Formula, Space group, Functional, Result, experimental value
rock-salt tin arsenide, -, PBEsol with spin–orbit coupling, electron-phonon coupling strength 0.47; partial λ of the lowest three phonon branches relative to λ_tot 32 %; superconducting T_c 0.79 K; T_c (anisotropic) 0.79 K; McMillan T_c 0.88 K; superconducting transition temperature from the Allen–Dynes formula 0.89 K, "electron–phonon coupling constant = 0.66 (single crystal, by McMillan's formula, inverted McMillan equation from Tc and calorimetric Debye temperature), superconducting temperature = 3.65 K"
anti-rutile dititanium nitride, -, r2SCAN, electron-phonon coupling strength 0.36; partial λ of the lowest three phonon branches relative to λ_tot 23 %; superconducting T_c 0.23 K; T_c (anisotropic) 0.37 K; McMillan T_c 0.27 K; superconducting transition temperature from the Allen–Dynes formula 0.27 K, -
hexagonal Zn2AuRhBa4, "P-6m2, no. 187", PBEsol with spin–orbit coupling, electron-phonon coupling strength 0.17; partial λ of the lowest three phonon branches relative to λ_tot 25 %; superconducting T_c 0.00 K; T_c (anisotropic) 0.00 K; γ (with electron-phonon mass enhancement) 8.2 mJ/(K² mol of formula units); total DOS at the Fermi level (both spins) 0.37 per eV per atom, -
ZrMoN, P4/nmm, r2SCAN, electron-phonon coupling strength 0.47; partial λ of the lowest three phonon branches relative to λ_tot 27 %; superconducting T_c 1.6 K; T_c (anisotropic) 1.9 K; McMillan T_c 1.8 K; superconducting transition temperature from the Allen–Dynes formula 1.8 K, -
orthorhombic Zn3Cu3Rh2, "Pmmm, no. 47", r2SCAN, electron-phonon coupling strength 0.17; partial λ of the lowest three phonon branches relative to λ_tot 36 %; superconducting T_c 0.00 K; T_c (anisotropic) 0.00 K; γ (with electron-phonon mass enhancement) 5.8 mJ/(K² mol of formula units); total DOS at the Fermi level (both spins) 0.26 per eV per atom, -
orthorhombic Pd2Mg, "Pnma, no. 62", r2SCAN, electron-phonon coupling strength 0.09; partial λ of the lowest three phonon branches relative to λ_tot 21 %; superconducting T_c 0.00 K; T_c (anisotropic) 0.00 K; γ (with electron-phonon mass enhancement) 1.6 mJ/(K² mol of formula units); total DOS at the Fermi level (both spins) 0.20 per eV per atom, -
tetragonal ordered Zr3In0.25Al0.75, "P4/mmm, no. 123", r2SCAN, electron-phonon coupling strength 0.45; partial λ of the lowest three phonon branches relative to λ_tot 10 %; superconducting T_c 0.73 K; T_c (anisotropic) 0.72 K; McMillan T_c 0.81 K; superconducting transition temperature from the Allen–Dynes formula 0.82 K, -
YNi6Si4, P-6m2, r2SCAN, electron-phonon coupling strength 0.29; partial λ of the lowest three phonon branches relative to λ_tot 21 %; superconducting T_c 0.00 K; T_c (anisotropic) 0.00 K; γ (with electron-phonon mass enhancement) 17 mJ/(K² mol of formula units); total DOS at the Fermi level (both spins) 0.52 per eV per atom, -
Ti2GeC MAX phase, "P6_3/mmc, no. 194", r2SCAN, electron-phonon coupling strength 0.36; partial λ of the lowest three phonon branches relative to λ_tot 29 %; superconducting T_c 0.18 K; T_c (anisotropic) 0.48 K; McMillan T_c 0.22 K; superconducting transition temperature from the Allen–Dynes formula 0.22 K, superconducting temperature = 9.8 K (electrical resistance)
hexagonal PbPdCa, "P-62m, no. 189", r2SCAN, electron-phonon coupling strength 0.47; partial λ of the lowest three phonon branches relative to λ_tot 30 %; superconducting T_c 0.46 K; T_c (anisotropic) 0.54 K; McMillan T_c 0.56 K; superconducting transition temperature from the Allen–Dynes formula 0.57 K, -
Mo2C, Pnnm, r2SCAN, electron-phonon coupling strength 0.74; partial λ of the lowest three phonon branches relative to λ_tot 29 %; superconducting T_c 7.9 K; T_c (anisotropic) 8.4 K; McMillan T_c 8.6 K; superconducting transition temperature from the Allen–Dynes formula 8.9 K, "Mo2C (Pbcn): electron–phonon coupling constant = 0.51 (polycrystal, by McMillan's formula, inverted McMillan formula); Mo2C (phase not stated): superconducting temperature = 2.78 K"